Co2CuIn (space group P4/mmm) | PBEsol (remark: doubtful: it relaxed to a cell whose proportions differ from the given one's by over 8%) | softest optical mode frequency at q = 0 (negative if unstable): 75.86 cm-1 | spectral reflectance at 589 nm: 57.21 % | index of refraction at 589 nm: 2.208 | extinction coefficient at 589 nm: 3.217 | index of refraction at 193 nm: 1.292 | extinction coefficient at 193 nm: 2.010
ScNbIr2Sb2 (space group Pmn2_1), hole carriers | r2SCAN + spin-orbit coupling (remark: The undoped crystal's own electrons and holes change the coefficient by 10 μV/K or more up to 10¹⁸ per cm³ at 600 K and up to 10¹⁹ at 900 K, and the second set's often at heavier doping and lower temperature too. Those values, of which some even have their sign reversed, hang on the gap, and on giving electrons and holes the same relaxation time. HSE06 gives these bands a gap of 0.94 eV) | thermopower S with 1e+18 carriers/cm³ at room temperature: 505 uV/K | thermopower S with 1e+19 carriers/cm³ at room temperature: 309 uV/K | thermopower S with 1e+20 carriers/cm³ at room temperature: 127 uV/K | thermopower S with 1e+21 carriers/cm³ at room temperature: 24 uV/K
Pd5CuAl6 (space group Cmmm) | r2SCAN | absorption cross section per particle volume (C_abs/V) for a small sphere immersed in water, 400 to 700 nm: 28 μm²/μm³ | absorption cross section per particle volume (C_abs/V) for a small sphere immersed in water, 700 to 1350 nm: 2.1 μm²/μm³
L12 SnNi3 | OFR2 | calculated Eg: 0.0 eV [measured: SnNi3 (P63/mmc): band gap = 0 eV (metallic, no gap)]
Hf2RhZn (space group P4/mmm) | r2SCAN | minimum hafnium–rhodium bond distance d_min: 2.83 Å | minimum hafnium–zinc bond distance d_min: 2.83 Å
Fe7Co (space group P4/mmm) | PBEsol+SOC | net magnetization: 2.2 μB per atom
Ag4CuTe3Se8 (space group C2/m) | r2SCAN | intraband plasma frequency: 2.81 eV | rms Fermi velocity ⟨v_F²⟩^(1/2): 3.72 ×10⁵ m/s | product of resistivity and mean free path: 26.2 ×10⁻¹⁶ Ω m² | minimum plasma frequency: 2.38 eV | maximum plasma frequency: 3.25 eV | resistivity scaling figure of merit ρλ for the best axis: 22.0 ×10⁻¹⁶ Ω m²
RhSnTe (space group P2_1/c), -3% biaxial strain in the (010) plane | r2SCAN | energy relative to the unstrained structure: 27.89 meV per atom | mean in-plane stress σ∥ (positive = tensile): -6.797 GPa
Ti3VW2Rh3Ga3 (space group Imm2) | PBEsol (remark: not the ground state) | excess enthalpy over a mechanical mixture of F-43m TiVRhGa and F-43m TiWRhGa: 9.531 meV per atom | ν (Hill average): 0.341 | longitudinal sound velocity vl (polycrystalline): 5.253 km/s | polycrystalline shear wave velocity: 2.582 km/s | Debye temperature from elastic constants: 354.4 K
CuGaCl4 (space group Pna2_1) | r2SCAN + spin-orbit coupling | r²SCAN energy gap with spin-orbit interaction: 2.32 eV
B20Co10Fe57W13 glass | r2SCAN (remark: a learned potential made the glass) | ρ: 9.59 g/cm3
Rh2Sn/AlGaAs2(001) stack | r2SCAN | interface energy per unit area: 0.46 J m-2
Rb3Ca2I2Cl5 (space group I4/mmm) | r2SCAN+rVV10 | average Rb Bader charge: 0.87 e | average Ca Bader charge: 1.57 e | average I Bader charge: -0.80 e | average Cl Bader charge: -0.83 e
Mg2ZnCu3 (space group R-3m) | LAK | E_f: -0.1 eV/atom
Y3Ni4Ga4 (space group I-43m) | r2SCAN | Ga 4p electron count per atom (filled states): 2.5 | Ga 4p-band center vs. EF (occupied states): -2.65 eV
CdHg3S4 (space group P-43m), -1.5% biaxial strain in the (110) plane | r2SCANh | calculated Eg: 0.7 eV